* 4H-tin(IV) sulfide in P63mc, +2.25% shear strain between [1-100] and [11-20]: r2SCAN+D3(BJ)-ATM computed smallest valence-to-conduction band gap at the same k-point 1.869 eV [expt.: unstrained SnS2 (P-3m1): smallest direct gap = 2.88 eV (optical measurement)]
* Be2SbN3 in Cmc21, at 10 GPa: PBEsol total (electronic + ionic) dielectric constant 12
* LaAlGe (lanthanum aluminum germanide) in I41md: HSE06 + SOC Seebeck tensor component S_aa at 300 K without doping -15 μV K⁻¹, Seebeck tensor component S_aa at 600 K without doping -2 μV K⁻¹, Seebeck tensor component S_aa at 900 K without doping 3 μV K⁻¹, Seebeck coefficient along c at zero doping and T = 300 K 10 μV K⁻¹, Seebeck coefficient along c at zero doping and T = 600 K 22 μV K⁻¹, Seebeck coefficient along c at zero doping and T = 900 K 17 μV K⁻¹
* MgHg5S2Te4 in P3m1: vdW-DF3-opt1 (remark: doubtful: it includes the strain energy of another functional's geometry) ΔE_f -0.2 eV per atom
* ordered Mg0.5Zn0.5S in Cm: r2SCAN m_e* along b 0.23 m_0, electron effective mass at 11° from c* 0.26 m_0, effective mass m_n* for electrons 11° away from the a axis 0.27 m_0
* Au2 Ni1 Pd8 in P-1: r2SCAN μ_0M_s 0.22 T, spin polarization of the density of states at the Fermi level -59 %
* S1 Se3 Sn1 Zr1 in Pmn21: r2SCAN+rVV10 bulk modulus −V(∂P/∂V) 24.6 GPa
* kesterite Cu2ZnGeS4 in I-4, Cu vacancy, site 2c at 0 0.5 0.25: r2SCAN with HSE06 band edges E(0/−1) - E_VBM 0.07 eV, E_CBM - E(0/−1) 1.83 eV
* CrB-type YGe in Cmcm, (010)-oriented surface: r2SCAN vacuum work function 2.5 eV
* Cu1 Ru2 Sc3 in Cmmm: HSE06 density of electronic states g(E) within roughly 0.2 eV on either side of the Fermi level 0.310 states/eV per atom
* NH4VO(PO4)·H2O in P21: r2SCAN+U+rVV10 average on-site harmonic force constant for nitrogen 1022 N/m, average on-site harmonic force constant for hydrogen 256 N/m, average on-site harmonic force constant for vanadium 549 N/m, average on-site harmonic force constant for phosphorus 999 N/m, average on-site harmonic force constant for oxygen 373 N/m
* wurtzite aluminium nitride, substitutional Y impurity at the Al site adjacent to a substitutional Ge impurity at the Al site: HSE06 E_bind (p-type limit, E_F = E_v, isolated defects minus complex) -0.09 eV, E_bind (E_F = E_v + E_g/2, isolated defects minus complex) 0.02 eV, E_bind (neutral defects, isolated defects minus complex) 0.42 eV
* C15 PrMg2: r2SCAN unscreened free-electron (Drude) plasma energy 3.47 eV, ħω of the lowest plasmon 10.93 eV, −ε_1/ε_2 at 633 nm 0.44, fraction of incident sunlight absorbed by an opaque specimen 36 %, visible light transmittance of a 10 nm film 30 %, interband ε_2 averaged over 800–2500 nm 46
* Co2 Er3 Ge4 in C2/m: r2SCAN bulk modulus B 103 GPa
* As1 F1 O1 in Cc, at 2 GPa: HSE06+D3 computed energy band gap 5.4 eV
* Bi1 O5 V1 Zn1 in P21/c: r2SCAN shifted to the HSE06 gap refractive index at 589 nm for light polarized almost perpendicular to the bc plane 2.18, principal refractive index at 589 nm (axis inclined 3° to c) 2.23, refractive index n_b at 589 nm 2.26
* B1 S3 Tb1 in Pna21: r2SCAN largest linear electro-optic coefficient 3.29 pm/V, (n³r)_max 52.6 pm/V, maximum electro-optic figure of merit n³r/ε (ε along the field) 3.76 pm/V
* junction between SiGe (Ge fraction 0.71875) and Ge on Si(001): HSE06 + SOC conduction band lineup (Ge measured from Si0.28125Ge0.71875) 0.133 eV, valence band lineup (Si0.28125Ge0.71875 measured from Ge) -0.309 eV, computed bandgap of Si0.28125Ge0.71875 0.630 eV, computed bandgap of Ge 0.455 eV
* Ag1 Bi1 Cl6 Fr2 in Fm-3m: r2SCAN+rVV10 energy above the convex hull 0.0 meV/atom, density 5.20 g cm⁻³, spin-orbit-corrected formation energy per atom -1.591 eV per atom
* Ni2 P2 Tm1 in I4/mmm: r2SCAN atomic volume 14 Å3/atom
* Ag3AlB8 in P6/mmm, on the lattice of Mg3AlB8: HSE06 density of electronic states g(E) within roughly 0.4 eV on either side of the Fermi level 0.173 states/eV per atom
* Co1 Hf2 in I4/mcm: r2SCAN ΔE_f -0.2 eV per atom
* Ge3 Se4 Te1 Y8 in R-3m: r2SCAN+rVV10 absorptive part of the interband relative permittivity at 3 eV 7.8, absorptive part of the interband relative permittivity at 5 eV 7.9
* Nb3 Ni2 Pd1 Ti6 in Cmmm: optB88-vdW (remark: doubtful: it includes the strain energy of another functional's geometry) ΔE_f -0.2 eV per atom
* ZrTe2 in R-3m: vdW-DF3-opt1 lowest optical phonon frequency at Γ (imaginary shown as negative) 98.04 cm^-1
* C12H20MgN2 in P-1: r2SCAN+rVV10 ΔE_f -0.1 eV per atom
* cubic perovskite CsHgF3, -3.6% biaxial strain in the (111) plane, other dimensions held: PBEsol (remark: doubtful) hole conductivity effective mass (directional harmonic mean) 0.798 m_0
* Co5 Fe2 Ni3 in P3m1: EAM (force field) C44 51.75 GPa, Poisson's ratio from the Hill-averaged bulk and shear moduli 0.340
* Sn3CuAu2 in R-3c: MS2 (remark: doubtful: it includes the strain energy of another functional's geometry) ΔE_f -0.2 eV per atom
* Ge1 Mg3 Rh3 in R-3m, neutral Ge monovacancy, 28-atom cell, from the pure elements: r2SCAN defect formation enthalpy ΔH_f 3.6 eV
* α-SnSe in Pnma, Se vacancy: HSE06 (remark: further charges may be stable) E(+2/0) - E_VBM 0.65 eV, E_CBM - E(+2/0) 0.40 eV
* chalcopyrite cadmium tin diarsenide: r2SCAN bulk modulus B 55 GPa